Laboratory data

Researchers measured HoSi2Rh2 (I4/mmm, Z = 2, diffraction) and found that its cell volume V is 159 Å³. Researchers measured ZnCu3(OH)6Cl2 (herbertsmithite, rhombohedral, R-3m, hexagonal axes, 54 atoms per cell, hexagonal setting, diffraction) and found that its cell volume V is 569 Å³. Researchers measured HoBi2BrO4 (P4/mmm, Z = 1, diffraction) and found that its cell volume V is 137 Å³. Researchers measured H6CN2 (P21/c, Z = 4, diffraction) and found that its cell volume V is 289 Å³. Researchers measured Mn2O3 (bixbyite, Ia-3, 80 atoms per cell) and found that its cell volume V is 833 Å³. Researchers measured YVO4 (I41/amd, 24 atoms per cell, powder XRD) and found that its cell volume V is 318 Å³. Researchers measured ZnMn2O4 (I41/amd, Z = 4, powder, 300 K, time-of-flight neutron diffraction) and found that its cell volume V is 302 Å³. When SbF3 (Ama2, 16 atoms per cell, diffraction) is measured, the cell volume V is 268 Å³. When Fe2VGa (L2_1, Fm-3m, 16 atoms per cell) is measured, the cell volume V is 193 Å³. Researchers measured K (Im-3m, 2 atoms per cell, 78 K, diffraction) and found that its cell volume V is 144 Å³. Researchers measured SrS (Fm-3m, Z = 4) and found that its cell volume V is 218 Å³. Researchers measured NiH12N2O12 (P-1, 54 atoms per cell, 295 K, diffraction) and found that its cell volume V is 480 Å³. When ZrS (P4/nmm, 4 atoms per cell, diffraction) is measured, the cell volume V is 80 Å³. Researchers measured LiZn (NaTl type (B32), Fd-3m, 16 atoms per cell) and found that its cell volume V is 241 Å³. Researchers measured Th (fcc, Fm-3m, 4 atoms per cell, 293 K) and found that its cell volume V is 131 Å³. When LiAlO2 (γ, tetragonal, P41212, 16 atoms per cell) is measured, the cell volume V is 167 Å³. When CoF2 (P42/mnm, Z = 2, diffraction) is measured, the cell volume V is 70 Å³. When GdFe3 (PuNi3 type, R-3m, hexagonal axes, 36 atoms per cell, X-ray diffraction) is measured, the cell volume V is 571 Å³. Researchers measured Gd4S3(Si2O7) (I41/amd, 128 atoms per cell) and found that its cell volume V is 1910 Å³. Researchers measured ZrPd2Sn (cubic MnCu2Al-type full Heusler, Fm-3m, 16 atoms per cell, 300 K, powder XRD) and found that its cell volume V is 282 Å³. When Sn (α, Fd-3m, 8 atoms per cell) is measured, the cell volume V is 270 Å³. Researchers measured CdS (P63mc, 4 atoms per cell, X-ray diffraction) and found that its cell volume V is 100 Å³. When SmCuSi (P63/mmc, 6 atoms per cell, diffraction) is measured, the cell volume V is 116 Å³. Researchers measured Cu2ZnSnS4 (kesterite, I-4, Z = 2, X-ray powder diffraction) and found that its cell volume V is 320 Å³.